Simulation summary

Within PBEsol+DMFT, Nb2Cu (P4/nmm) is found to have an electronic heat capacity coefficient γ of 6.270 mJ/(mol K²).
SrZr<sub>3</sub>N<sub>4</sub> (R-3m, No. 166) was studied in r2SCAN, where its energy above hull equals 8 meV/atom, its cohesive energy equals 6.51 eV/atom, its states at Fermi level equals 0.21 per eV per atom, its unenhanced Sommerfeld coefficient equals 4.00 mJ/(mol K²) and its density equals 6.55 g/cm³.
SrHfTiIr<sub>2</sub> (I-4m2, No. 119) was studied in r2SCAN, where its energy above hull equals 70 meV/atom, its cohesive energy equals 6.16 eV/atom, its states at Fermi level equals 0.77 per eV per atom, its unenhanced Sommerfeld coefficient equals 9.05 mJ/(mol K²), its density equals 10.8 g/cm³ and its formation energy with spin-orbit coupling equals -0.747 eV/atom.
Ba<sub>2</sub>MnNbO<sub>6</sub> (C2/c, No. 15) was studied in r²SCAN+U, where its isochoric heat capacity (50 K) equals 35 J/(mol K), its isochoric heat capacity (100 K) equals 94 J/(mol K), its isochoric heat capacity (200 K) equals 169 J/(mol K), its isochoric heat capacity (298 K) equals 204 J/(mol K), its isochoric heat capacity (600 K) equals 236 J/(mol K) and its isochoric heat capacity (1000 K) equals 244 J/(mol K).
CoSi (cobalt monosilicide) (C2/m, No. 12) was studied in PET-OMAD-S (machine-learned potential), where its lowest optical phonon at the zone centre (negative if imaginary) equals 222.2 cm⁻¹, its mean linear thermal expansion coefficient at 300 K equals 9.430 10⁻⁶/K, its mean Grüneisen parameter at 300 K equals 1.791, its heat capacity at constant pressure at 300 K equals 43.94 J/(mol K) and its entropy at 298.15 K equals 46.62 J/(mol K). In the lab, CoSi (P213) shows a linear thermal expansion coefficient of 9.8 10⁻⁶/K (300 K, dilatometry), a heat capacity of 43.6 J/(mol K) (298 K) and a standard entropy of 10.3 cal/(mol K) (single crystal, 298 K).
Within r²SCAN+rVV10, K<sub>4</sub>Ac<sub>3</sub>PaSe<sub>8</sub> (R-3m, No. 166) is found to have an energy above hull of 30 meV/atom, a cohesive energy of 4.67 eV/atom, a states at Fermi level of 0.26 per eV per atom, an unenhanced Sommerfeld coefficient of 9.9 mJ/(mol K²), a density of 5.36 g/cm³ and a formation energy with spin-orbit coupling of -1.932 eV/atom.
Within r²SCAN, harmonic, at constant volume, Li<sub>2</sub>BeCl<sub>4</sub> (Pnma, No. 62) is found to have a harmonic heat capacity at 298 K by r2SCAN of 153.3 J/(mol K).
SrAl2P2 (P63/mmc) was studied in PET-OMAD-S (machine-learned potential), where its lowest optical phonon at the zone centre (negative if imaginary) equals 56.20 cm⁻¹, its mean linear thermal expansion coefficient at 300 K equals 8.842 10⁻⁶/K, its thermal expansion coefficient across the c axis at 300 K equals 7.798 10⁻⁶/K, its thermal expansion coefficient along the c axis at 300 K equals 10.93 10⁻⁶/K, its mean Grüneisen parameter at 300 K equals 1.043 and its heat capacity at constant pressure at 300 K equals 111.70 J/(mol K).
Bi2Cs3K2Rb (P3m1) was studied in r²SCAN+rVV10, where its vibrational entropy (50 K) equals 143.2 J/(mol K), its vibrational entropy (100 K) equals 263.2 J/(mol K), its vibrational entropy (200 K) equals 396.8 J/(mol K), its vibrational entropy (298 K) equals 475.2 J/(mol K), its vibrational entropy (600 K) equals 614.4 J/(mol K) and its vibrational entropy (1000 K) equals 716.0 J/(mol K).
Within PET-OMat, harmonic, on a structure that the potential relaxed and DFT didn't, CuZn<sub>2</sub>O<sub>3</sub> (P4<sub>2</sub>/mmc, No. 131) is found to have a ratio of the lowest phonon gap's upper edge to its lower (1 if there is no gap) by a learned potential of 1, a zero-point energy by a learned potential of 54.8 meV per atom and a vibrational entropy at 298 K by a learned potential of 141.0 J/(mol K).
a (11-20)-oriented CrTi<sub>2</sub>MoN<sub>4</sub> surface (P3m1, No. 156) (5.6 Å thick) was studied in PBEsol+DMFT, where its electronic heat capacity coefficient γ equals 24.968 mJ/(mol K²).
Zr<sub>2</sub>C (dizirconium carbide) (Pnma, No. 62) was studied in r2SCAN, where its energy above hull equals 54 meV/atom, its cohesive energy equals 7.02 eV/atom, its states at Fermi level equals 0.68 per eV per atom, its unenhanced Sommerfeld coefficient equals 4.83 mJ/(mol K²) and its density equals 6.21 g/cm³.